We ran r2SCAN+rVV10 on KAgSn2I6 (R3, #146) and found that its energy above hull is 47 meV/atom, its cohesive energy is 2.64 eV/atom, its density is 4.76 g/cm³ and its formation energy with spin-orbit coupling is -0.644 eV/atom.
When InGa2AsSb2 (P3m1, #156) ((10-10) biaxial strain, ε = -1.5%) is calculated with MACE-MPA-0 (machine-learned potential), the lowest optical phonon at the zone centre (negative if imaginary) is 35.74 cm⁻¹.
When Fm-3m Ag(111) on R-3m RbLaS2(0001) is calculated with r2SCAN+rVV10 with HSE06 band edges (remark: this method failed a lab check: a barrier's change between two metals on one substrate), the electron barrier is 3.07 eV and the hole barrier is 0.355 eV.
We ran r2SCAN meta-GGA on Fe6IrGe (R-3m, #166) and found that its width of hyperbolic range is 0.00 eV and its mean interband ε2 from 800 to 2500 nm is 40.
We ran r2SCAN+rVV10 on amorphous Al2O3–La2O3 (54 mol% Al2O3, 46 mol% La2O3) (remark: a learned potential made the glass; this method failed its lab check; its conductivities tend to be low) and found that its Allen-Feldman thermal conductivity (600 K) is 0.922 W/(m K).
We ran r2SCAN + spin-orbit coupling on Ba2PdO3 (Immm) (remark: The undoped crystal's own electrons and holes change the coefficient by 10 μV/K or more up to 10¹⁸ per cm³ at 300 K, up to 10²⁰ at 600 K and up to 10²⁰ at 900 K, and the second set's often at heavier doping and lower temperature too. Those values, of which some even have their sign reversed, hang on the gap, and on giving electrons and holes the same relaxation time. r2SCAN usually makes a gap too narrow. HSE06 gives these bands a gap of 1.70 eV) and found that its undoped Seebeck coefficient (c, 300 K) is -620 μV/K, its undoped Seebeck coefficient (c, 600 K) is -361 μV/K and its undoped Seebeck coefficient (c, 900 K) is -264 μV/K.
When BaSrMnWO6 (F-43m, #216) is calculated with r2SCAN+U and HSE06 (remark: has imaginary modes), the electronic permittivity is 4.31, the refractive index is 2.08, the birefringence is 0.000, the reflectance below the gap is 0.122, the electronic polarisability is 16.9 Å³ per formula unit and the highest polar longitudinal frequency is 743 cm-1.
When Ba3RhBi (Pm-3m) is calculated with r2SCAN+rVV10, the mean Bader charge (Ba) is 1.10 e, the mean Bader charge (Rh) is -1.45 e and the mean Bader charge (Bi) is -1.85 e.
We ran r2SCAN meta-GGA on La3Ga3Ge2 (Cmcm, #63) and found that its field gradient Vzz (Ge) is -9.16 ×10²¹ V/m², its field gradient's asymmetry (Ge) is 0.39, its quadrupole coupling size (Ge) is 43.4 MHz and its highest NQR line (Ge) is 7.14 MHz.
When Hf4C3S (P6_3/mmc, #194) is calculated with r2SCAN meta-GGA, the nearest neighbours (Hf–C) is 2.23 Å and the nearest neighbours (Hf–S) is 2.67 Å.
We ran DFT (PBEsol) on LaZnGa (Ima2, #46) and found that its density of states within about 0.2 eV of the Fermi level is 0.485 states/eV per atom, its shear modulus (Hill average) is 42.21 GPa, its Young's modulus (Hill average) is 103.5 GPa, its Drude plasma energy (mean over directions) is 2.350 eV, its resistivity times mean free path, ρλ (mean over directions) is 35.73 10⁻¹⁶ Ω m² and its Poisson's ratio (Hill average) is 0.225.
We ran HSE06 hybrid DFT on a substitutional cobalt impurity at the zirconium site (Co_Zr) in Zr3O (R-3c, #167) (1 of 24 replaced) and found that its density of states within about 0.4 eV of the Fermi level is 0.406 states/eV per atom, its spin polarisation near the Fermi level is 4.70 %, its net spin moment of the cell is 1.438 μB and its largest spin moment on one atom is 1.944 μB.
When the (001) facet of ZrCo4P2 (P4_2/mnm, #136) (film 7.0 angstroms in thickness) is calculated with PBEsol+DMFT, the largest lasting moment of a d shell in the paramagnet is 0.615 μB, the largest instantaneous moment of a d shell is 1.517 μB and the mass enhancement of the quasiparticles is 1.786.
When PtTe5 (Cmmm, #65) is calculated with r2SCAN+rVV10, the mean Bader charge (Pt) is -0.40 e and the mean Bader charge (Te) is 0.08 e.
When NaFe3(CO3)4 (R32, #155) is calculated with r2SCAN+U, the net moment is 0.00 μB/atom.
We ran r2SCAN meta-GGA on CuAuGa2O4 (P-6m2, #187) (at 600 kelvin) and found that its frequency below which heat is carried in 100 nm grains (50%) is 106 cm-1 and its frequency below which heat is carried in 100 nm grains (90%) is 304 cm-1.
When Zr3RhC (Cmcm, #63) is calculated with r2SCAN meta-GGA, the states at the Fermi level per eV per atom of its element (Zr 4d) is 1.07, the states at the Fermi level per eV per atom of its element (Rh 4d) is 0.50 and the states at the Fermi level per eV per atom of its element (C 2p) is 0.15.
We ran r2SCAN meta-GGA on a single Bi ↔ Ti site swap in TiBi2 (Fddd, #70) (charge: 0) and found that its energy to exchange two nearby atoms is 2.60 eV.
We ran DFT-LDA on RuO2 (P42/mnm) and found that its volume is 10.1 Å³/atom. In the lab, RuO2 (P42/mnm) shows a volume of 10.46 Å³/atom (diffraction).
When holes in the valence band of Y2O2(O2) (C2/m, #12) is calculated with r2SCAN + spin-orbit coupling, the highest power factor over relaxation time (300 K) is 25 ×10¹⁰ W/(m K² s), the highest power factor over relaxation time (600 K) is 46 ×10¹⁰ W/(m K² s) and the highest power factor over relaxation time (900 K) is 54 ×10¹⁰ W/(m K² s).
We ran BEEF-vdW on the (010) facet of Nb3WMo2 (Cm, #8) (film 4.8 angstroms in thickness) and found that its density of states within about 0.2 eV of the Fermi level is 1.062 states/eV per atom.
When the oxygen vacancy (V_O) in MgSn2O3 (Pnma, #62) (4c position, (x, y, z) = (0.09, 0.25, 0.05)) is calculated with HSE06 hybrid DFT (remark: further charges may be stable), the transition level above valence band (+2/+1) is 0.39 eV, the transition level below conduction band (+2/+1) is 1.23 eV, the transition level above valence band (+1/0) is 0.60 eV and the transition level below conduction band (+1/0) is 1.02 eV.
When protactinium tetrabromide (I4_1/amd, #141) is calculated with r2SCAN+rVV10, the sizes of spin moments (with spin-orbit coupling, Pa) is 0.88 μB.
We ran r2SCAN meta-GGA on MgZnRhO4 (Imma, #74) and found that its volume is 10.7 Å³/atom.
When Pd7ZnP2 (I4/mmm, #139) is calculated with r2SCAN meta-GGA, the resistivity times mean free path along worst axis is 16.2 ×10⁻¹⁶ Ω m².
We ran r2SCAN meta-GGA on CaRhGe (P21/c) and found that its colour CIELAB (L*) is 73, its colour CIELAB (a*) is 4, its colour CIELAB (b*) is -2 and its colour CIELAB (C*) is 5.
We ran r2SCAN+rVV10 shifted to the HSE06 gap on C17H14CoN2O4 (P-1, #2) and found that its refractive index at 589 nm (along a) is 1.61, its refractive index at 589 nm (at 25° from b) is 1.96 and its refractive index at 589 nm (at 23° from c) is 2.08.
We ran r2SCAN+rVV10 on an Au (111)/Bi2Ti4O11 (201) stack (remark: this method failed a lab check: work of separation) and found that its work of separation is 0.63 J/m².
When nitrogen (P6_3/mmc, #194) is calculated with r2SCAN+rVV10, the volume is 19.1 Å³/atom.
When Ag3CoCu6Al2 (Cm) is calculated with DFT (PBEsol), the net moment is 0.13 μB/atom.
We ran r2SCAN meta-GGA on Sr4ScIn5 (P4/mmm) and found that its unscreened plasma energy of free electrons is 4.43 eV, its least unscreened plasma energy over polarisations is 3.42 eV, its lowest plasmon is 10.57 eV, its plasmonic quality −ε1/ε2 at 633 nm is 0.46, its sunlight absorbed by an opaque piece is 38 % and its daylight through a 10 nm film is 33 %.
When PrC6N9 (Cmcm, #63) is calculated with r2SCAN meta-GGA, the bulk over shear modulus is 2.11, the longitudinal sound speed is 4.67 km/s, the transverse sound speed is 2.52 km/s, the mean sound speed is 2.81 km/s, the Debye temperature is 341 K and the minimum lattice thermal conductivity is 0.90 W/(m K).